DFT results

* LiCaSi2 (space group Pnma, No. 62), (001) face, Si-terminated, with Ca beneath: r²SCAN mean of the two principal surface stresses (tension positive) -0.5 N/m
* Bi2GeO5 (space group Cmc21): r²SCAN orientation-averaged linear CTE (100 K) 6.8 ×10⁻⁶ K⁻¹, orientation-averaged linear CTE (200 K) 9.1 ×10⁻⁶ K⁻¹, orientation-averaged linear CTE (300 K) 10.2 ×10⁻⁶ K⁻¹, orientation-averaged linear CTE (400 K) 10.7 ×10⁻⁶ K⁻¹, orientation-averaged linear CTE (500 K) 11.0 ×10⁻⁶ K⁻¹, orientation-averaged linear CTE (700 K) 11.2 ×10⁻⁶ K⁻¹
* ZnAlAsS (space group R3m, No. 160), self-trapped electron polaron: r²SCAN (remark: no self-trapped carrier was found) stabilisation energy of the self-trapped state 0.00 eV
* stannite Cu2HgSnTe4, (112) face, Cu2HgSn-terminated, with 2 Te beneath and, on the other side, terminated by 2 Te, with 2 Te and Cu2HgSn beneath: r2SCAN+rVV10 mean specific surface energy 0.44 J/m², tensile surface stress averaged over both faces and all in-plane directions 0.5 N/m
* Ca2Sb2O2Se3 (space group C2/m, No. 12): HSE06 median energy of optical transitions 3.056 eV
* Au3Zn (space group P63/mmc, No. 194): r²SCAN volume 17 Å^3/atom [measured: Au3Zn (Cmce): volume 16.26 Å³/atom (diffraction)]
* Ta3Ru (space group Immm, No. 71): r²SCAN ruthenium electric field gradient (Vzz) 7.67 ×10²¹ V/m², asymmetry parameter of the electric field gradient at Ru 0.24, magnitude of the Ru quadrupole coupling constant 85.3 MHz, highest-frequency Ru NQR line 25.3 MHz
* Al2CO (space group R-3m, No. 166): HSE06 + spin-orbit coupling ni at 900 K 1.2e+15 cm⁻³
* rock-salt RbF (space group Fm-3m), +2% uniaxial strain along [001], other dimensions held: WC electron effective mass m* 0.47 m₀
* BiInO3 (space group Pna21): HSE06 calculated VBM–CBM gap 4.2 eV
* SrMg8Ir4 (space group I4/mmm, No. 139), 193Ir Mössbauer spectroscopy: r²SCAN Ir Mössbauer shift δ (w.r.t. Ir metal) 0.45 mm/s
* ZrIrSb (space group F-43m): r²SCAN maximum longitudinal piezoelectric modulus e 0.29 C m⁻², maximum d33 over all directions 1.8 pC/N, largest shear piezoelectric strain coefficient 3.2 pC/N, absolute value of the hydrostatic piezoelectric charge coefficient 0.0 pC/N, maximum longitudinal g coefficient 9.9 mV m/N, largest squared electromechanical coupling coefficient for thickness vibration 0.2 %
* TaVSi (space group P-62m, No. 189): HSE06 volume 15 Å^3/atom
* Ta2V3C4 (space group C2/m, No. 12): r²SCAN shear modulus 166 GPa, Young's modulus E 412 GPa
* BaSrPBr (space group R3m): r2SCAN+rVV10 formation energy per atom -1.8 eV per atom
* SrY2O4 (space group Cmcm, No. 63), O_{i} center: HSE06 (0/+1) level relative to the valence band maximum 0.64 eV, (0/+1) level's depth below the conduction band minimum 4.06 eV, (-2/0) level relative to the valence band maximum 2.97 eV, (-2/0) level's depth below the conduction band minimum 1.73 eV